DFT results

With PET-OMAD-S (machine-learned potential), we obtain for Ag2Sc (I4/mmm, no. 139) a S(298.15 K) of 113.19 J/(mol K). With PBEsol, we obtain for 2H-AgGaO2 (P63/mmc) a S(298.15 K) of 90.16 J/(mol K). Calculations on Al3Pt (P-6m2, no. 187) with PBEsol yield a S(298.15 K) of 120.92 J/(mol K). Calculations on hexagonal nickel(II) selenide (NiSe) (P6_3/mmc, no. 194) with PBEsol yield a S(298.15 K) of 72.74 J/(mol K). As measured, NiSe (phase not stated) has a standard entropy of 75.2 J/(mol K) (298 K). With PET-OMAD-S (machine-learned potential), we obtain for MoTa2N3 (P-6m2, no. 187) a S(298.15 K) of 111.96 J/(mol K). With PBEsol, we obtain for 3R-copper(I) aluminate (CuAlO2) a S(298.15 K) of 65.28 J/(mol K). As measured, it has a standard entropy of 16 cal/(mol K) (298 K). Calculations on Li3As (P63/mmc) with PET-OMAD-S (machine-learned potential) yield a S(298.15 K) of 94.44 J/(mol K). With PBEsol, we obtain for zircon-type lutetium orthophosphate (LuPO4) (I4_1/amd, no. 141) a S(298.15 K) of 99.42 J/(mol K). Experiment gives it a standard entropy of 99.72 J/(mol K) (298.15 K, adiabatic calorimetry). Calculations on Ga2BP3 (P3m1, no. 156) with PBEsol yield a S(298.15 K) of 129.66 J/(mol K). With PBEsol, we obtain for KO3Br (R3m) a S(298.15 K) of 150.20 J/(mol K). As measured, it has a standard entropy of 149.2 J/(mol K) (298 K). Calculations on AuSrSb (P6_3/mmc, no. 194) with PBEsol yield a S(298.15 K) of 143.19 J/(mol K). Calculations on wurtzite BeO (P63mc) (at 3 GPa) with PBEsol yield a S(298.15 K) of 13.900 J/(mol K). As measured, BeO (bromellite, P63mc) at ambient pressure has a standard entropy of 3.37 cal/(mol K) (298 K). With PBEsol, we obtain for ruthenium metal (Ru) (at 6 gigapascals) a S(298.15 K) of 26.65 J/(mol K). Experimentally, Ru (hcp, P63/mmc) at ambient pressure has a standard entropy of 28.53 J/(mol K) (298 K). With PBEsol, we obtain for 3R-copper indium oxide (CuInO2) a S(298.15 K) of 96.92 J/(mol K). Calculations on matlockite-type BaFCl (P4/nmm) (at 3 GPa) with PBEsol yield a S(298.15 K) of 100.23 J/(mol K). With PET-OMAD-S (machine-learned potential), we obtain for K4HgP2 (R-3m) a S(298.15 K) of 308.84 J/(mol K). With PBEsol, we obtain for YKSe2 (R-3m, no. 166) a S(298.15 K) of 154.28 J/(mol K). Calculations on TaTiCN (P4/mmm, no. 123) with PBEsol yield a S(298.15 K) of 72.56 J/(mol K). Calculations on Ga2La (P6/mmm, no. 191) with PBEsol yield a S(298.15 K) of 122.07 J/(mol K). With PET-OMAD-S (machine-learned potential), we obtain for LiRbS (P4/nmm, no. 129) a S(298.15 K) of 98.49 J/(mol K). Calculations on titanium(II) sulfide (TiS) (P-6m2, no. 187) with PET-OMAD-S (machine-learned potential) yield a S(298.15 K) of 39.58 J/(mol K). When TiS (hexagonal, P63/mmc) is measured, the standard entropy is 56 J/(mol K) (298 K). Calculations on hcp rhenium (Re) with PBEsol yield a S(298.15 K) of 36.55 J/(mol K). In experiments on it, the standard entropy is 36.9 J/(mol K) (298 K). With PBEsol, we obtain for ordered In0.5Ga0.5P0.5As0.5 (R3m, no. 160) a S(298.15 K) of 64.96 J/(mol K). Calculations on D022 titanium trialuminide (TiAl3) with PET-OMAD-S (machine-learned potential) yield a S(298.15 K) of 91.68 J/(mol K). In the lab, it shows a standard entropy of 94.6 J/(mol K) (γ, 298 K).